The first ionization potential is 589 kJ/mol for thallium and 534 kJ/mol for cerium.